Calculated properties

* RhGa/6H-SiC(000-1) contact: r2SCAN with HSE06 band edges (remark: this method failed its lab check) electron barrier 1.46 eV, hole barrier 1.45 eV
* BiSb3Te3S3 in Cm: r2SCAN with spin–orbit coupling (remark: The undoped crystal's own electrons and holes change the coefficient by 10 μV/K or more up to 10¹⁸ per cm³ at 300 K, up to 10¹⁹ at 600 K and up to 10¹⁹ at 900 K, and the second set's often at heavier doping and lower temperature too. Those values, of which some even have their sign reversed, hang on the gap, and on giving electrons and holes the same relaxation time. r2SCAN usually makes a gap too narrow. HSE06 gives these bands a gap of 0.27 eV) undoped Seebeck coefficient with scattering by density of states (300 K) -3 μV/K, undoped Seebeck coefficient with scattering by density of states (600 K) -7 μV/K, undoped Seebeck coefficient with scattering by density of states (900 K) -18 μV/K
* orthorhombic Ba2ZnSb2(010)/cubic Sc2O3(100) interface: r2SCAN+rVV10 work of separation 1.18 J/m², shortest distance across 2.38 Å
* TlSnGaF6 in P3: rVV10 lowest optical phonon at the zone centre (negative if imaginary) 54.30 cm⁻¹
* intermetallic Ti2NiRh2 in Cmc2_1: r2SCAN states at the Fermi level per eV per atom of its element (Ti 3d) 0.70, states at the Fermi level per eV per atom of its element (Ni 3d) 0.34, states at the Fermi level per eV per atom of its element (Rh 4d) 0.27
* HfW3 in Immm: r2SCAN density 17.90 g/cm³, energy above competing phases 176 meV/atom, cohesive energy 7.52 eV/atom, states at Fermi level 0.68 per eV per atom
* U2Ta6O19 in Cmcm: r2SCAN+U (remark: One structure of this formula that might lie lower, U2Ta6O19 (from the Materials Project, space group P6_3/mcm, with 54 atoms in its primitive cell), went uncalculated, so the energy above the hull may be too low) energy above hull 0.0 meV/atom
* MgV5O10 (magnesium vanadium oxide) in P1: r2SCAN+U electron density of states mass 4.1 m_e, effective density of conduction states at 300 K 2e+20 per cm³, distance to the next conduction band of its spin 0.17 eV, distance to the conduction bottom of the other spin 0.80 eV, hole mass 2.3 m_e, hole density of states mass 2.8 m_e
* MnC12N4H8Se2Cl2 in P-1: r2SCAN+rVV10 energy above hull 302 meV/atom, cohesive energy 4.96 eV/atom, density 2.34 g/cm³
* intermetallic Mg5ZnAl2 in Cmcm: r2SCAN colour CIELAB (L*) 95, colour CIELAB (a*) 0.00, colour CIELAB (b*) 0.00, colour CIELAB (C*) 0.00
* KTl4F5 in I4/m: r2SCAN distance to the next valence band 0.00 eV
* magnesium iron hydride in Fm-3m, [110], [001] shear strain component = +2.25%: r2SCAN lowest optical phonon at the zone centre (negative if imaginary) 166.5 cm⁻¹